Computed values

Within r2SCAN+U, Ba2CrNbO6 (space group #194) (300 K) is found to have a κ_lat of 5.1 W/(m K), a lattice thermal conductivity κ_l in the absence of isotopic disorder of 5.2 W/(m K), a lattice contribution to the thermal conductivity with 100 nm grains of 3.3 W/(m K), a lattice thermal diffusivity (D_lat) of 2.1 mm²/s, a ρc_v of 2.46 MJ/(m³ K) and a heat-capacity-weighted mean anharmonic linewidth relative to frequency (%) of 1.6.
Within r2SCAN + SOC, GaCrAsO6 (space group #102) is found to have a m_L(Cr) with spins along the c direction of -0.027 μB.
silver antimony selenide (space group #15) was studied in r2SCAN+rVV10, where its centroid of the occupied Se 4p PDOS (E_VBM = 0) equals -3.24 eV.
YMg2Au4Zn (space group #166) was studied in r2SCAN, where its avg. Bader vol. (Y) equals 15.4 Å³, its avg. Bader vol. (Mg) equals 5.9 Å³, its avg. Bader vol. (Au) equals 27.8 Å³ and its avg. Bader vol. (Zn) equals 12.5 Å³.
BaCu2GeS4 (space group #152) was studied in r2SCAN (remark: signs depend on the cell's orientation), where its linear EO (Pockels) coefficient r11 equals -0.57 pm/V and its linear EO (Pockels) coefficient r41 equals -0.25 pm/V.
C6H16Br4Cu2N2 (space group #14) was studied in r2SCAN+rVV10, where its magnitude of the Cu quadrupole coupling constant equals 8.57 MHz and its highest nuclear quadrupole resonance frequency of copper equals 4.61 MHz.
Within HSE06, a random alloy of In4.5Sc1.5WO12 (space group R-3) is found to have a calculated band gap of 4.21 eV.
Within PBEsol, LiGaSe2 (space group Pna21) (temperature: 300) is found to have a largest principal value of the PBEsol BTE lattice thermal conductivity tensor at 300 K of 5.69 W/(m K), an average lattice thermal conductivity of the isotopically pure crystal at 300 K (BTE, PBEsol) of 5.32 W/(m K), a four-phonon scattering fraction for heat-carrying phonons at 300 K (BTE, PBEsol) of 15.7 %, a MFP above which phonons contribute half of κ_L at 300 K from the Boltzmann transport equation with PBEsol of 92.3 nm, a κ_lat (a axis, 300 K, PBEsol BTE) of 4.96 W/(m K) and a BTE-calculated LTC parallel to the b axis at 300 K using the PBEsol functional of 4.94 W/(m K).
RbCd2InCl6 (space group #15) was studied in r2SCAN+rVV10, where its mean Bader charge on rubidium atoms equals 0.87 e, its mean Bader charge on cadmium atoms equals 1.20 e, its mean Bader charge on indium atoms equals 0.80 e and its mean Bader charge on chlorine atoms equals -0.68 e.
Within r2SCAN, MgHgTe2 (space group #122) (remark: doubtful) is found to have an average high-frequency dielectric constant of 7.673 and a mean long-wavelength refractive index of 2.770.
Within PBEsol, MgHfPtZn (space group F-43m) (+0.75% biaxial strain in the (001) plane) (remark: without LO-TO splitting) is found to have a highest Γ-point phonon frequency of 275 1/cm.
YAu2Al (space group #225) was studied in HSE06, where its softest optical mode frequency at q = 0 (negative if unstable) equals 62.19 1/cm.
Within r2SCAN+U, Tl2FeHfO6 (space group #146) is found to have a principal component of the electric field gradient at the iron site of 1.73 ×10²¹ V/m², a Fe quadrupolar asymmetry parameter η_Q of 0.00, a principal component of the electric field gradient at the hafnium site of -1.12 ×10²¹ V/m², a Hf quadrupolar asymmetry parameter η_Q of 0.00, a magnitude of the Hf quadrupole coupling constant of 91.2 MHz and a highest nuclear quadrupole resonance frequency of hafnium of 19.5 MHz.
Within r2SCAN, Y7ScO12 (space group #15) is found to have a mean on-site interatomic force constant (IFC) for Y of 256 N/m, a mean on-site interatomic force constant (IFC) for Sc of 202 N/m and a mean on-site interatomic force constant (IFC) for O of 166 N/m.
O vacancy in Bi2S6O21 (space group P-1) (site 2i at 0.23 0.7 0.03, in the growth that favours it most) was studied in r2SCAN with HSE06 band edges (remark: further charges may be stable), where its defect formation energy of the +1 charge state for E_F at the valence band edge equals -1.01 eV, its defect formation energy of the 0 charge state for E_F at the valence band edge equals 0.22 eV, its defect formation energy of the -1 charge state for E_F at the valence band edge equals 4.12 eV and its defect formation energy of the -2 charge state for E_F at the valence band edge equals 9.17 eV.
molybdenum diselenide (0001) on top of zinc selenide (110) was studied in r2SCAN+rVV10, where its separation work equals 0.24 J m-2, its minimum atom–atom distance between film and substrate equals 3.53 Å and its interfacial dipole equals -0.02 eV.
Rb2MnF5Br (space group #107) was studied in r2SCAN, where its effective mass of electrons equals 1.43 mₑ.
Rh7Cd (space group Fm-3m) was studied in GFN1-xTB (tight binding), where its atomic volume equals 14.3 Å^3/atom.
YCuGa4 (space group #63) was studied in r2SCAN, where its ε″ (interband, 3 eV) equals 17 and its ε″ (interband, 5 eV) equals 6.1.
Within HSE06 + SOC, mobile electrons in Cd3BeO4 (space group #31) is found to have a thermopower at 600 K for a doping level of 1e+18 cm⁻³ of -409 uV/K, a thermopower at 600 K for a doping level of 1e+19 cm⁻³ of -218 uV/K and a thermopower at 600 K for a doping level of 1e+20 cm⁻³ of -75 uV/K.
Within r2SCAN, Sc2Hf2Hg2InB8 (space group P3m1) is found to have a density of 8.98 g/cm3, an E_coh of 5.57 eV per atom and an electronic DOS g(E_F) of 0.199 per eV per atom.
Within r2SCAN, α-zirconium (space group #194) is found to have a root-mean-square displacement of zirconium along the c axis at 298 K of 0.084 Å and a root mean square atomic displacement (Zr, ⊥ c, 298 K) of 0.089 Å.
Within r2SCAN + SOC, hole transport in thallium(I) orthovanadate (space group #44) is found to have a thermopower at 300 K for a doping level of 1e+18 cm⁻³ of 560 uV/K, a thermopower at 300 K for a doping level of 1e+19 cm⁻³ of 364 uV/K, a thermopower at 300 K for a doping level of 1e+20 cm⁻³ of 178 uV/K and a thermopower at 300 K for a doping level of 1e+21 cm⁻³ of 65 uV/K.
P4/nmm LaSF(001) on P4/n SrBr2(001) was studied in r2SCAN+rVV10 with HSE06 band edges, where its band offset VBM(film) − VBM(substrate) equals 0.49 eV and its band offset CBM(film) − CBM(substrate) equals -2.67 eV.
Ti3RuZn4 (space group P4/mmm) was studied in MACE-MPA-0 (machine-learned potential), where its formation energy per atom equals -0.26 eV per atom.
Within AM05, Nb2Fe3Ni (space group #166) (120° spin structure) is found to have a N(E) within ~0.2 eV of E_F of 1.515 states/eV per atom, a maximum local spin moment of 0.781 μB and a relative energy ΔE (FM start = 0) of 70.43 meV per Fe atom.
Within r2SCAN with HSE06 band edges, Ga on Sc's site in Sc3GaO6 (space group R-3) (in the growth that favours it most) (remark: further charges may be stable) is found to have a defect formation energy at mid-gap of 0.47 eV.
Mg5PdAg6 (space group #71) was studied in r2SCAN, where its minimum Mg–Ag interatomic distance equals 2.78 Å and its minimum Pd–Ag interatomic distance equals 2.89 Å.
Rb2WClF6 (space group #1) was studied in HSE06, where its calculated band gap equals 2.17 eV.
MnRh (space group Pm-3m) (spins parallel) was studied in PBEsol, where its a-axis lattice constant equals 2.987 Å, its density equals 9.836 g/cm3 and its average nearest-neighbour interatomic distance equals 2.587 Å. As measured, MnRh (Pm-3m) has a = 3.044 Å (diffraction).
Mg3TeSe2 (space group #36) (temperature: 300, mass of: Te, mass: 79.0) was studied in Boltzmann equation in r2SCAN, with Te's mass set to 79, where its share of κ_lat due to interband phonon tunnelling at 300 K (r2SCAN, Boltzmann equation, mass substitution on one element) equals 1.36 %, its four-phonon contribution to the total scattering rate of heat-carrying phonons at 300 K with one element's mass modified (BTE, r2SCAN) equals 16.6 %, its κ-weighted median phonon MFP at 300 K with mass substitution on one element (Boltzmann transport, r2SCAN meta-GGA) equals 79.1 nm, its lattice thermal conductivity along the a axis at 300 K from the Boltzmann transport equation in r2SCAN with the atomic mass of one element changed equals 13.46 W/(m K), its b-direction κ_ph at 300 K from the Peierls–Boltzmann equation at the r²SCAN level, with one element assigned a different atomic mass equals 14.59 W/(m K) and its c-axis lattice thermal conductivity at 300 K from the Boltzmann transport equation in r2SCAN with the atomic mass of one element altered equals 15.96 W/(m K).
YRh2P (space group Cmcm) was studied in r2SCAN, where its bulk modulus equals 166 GPa.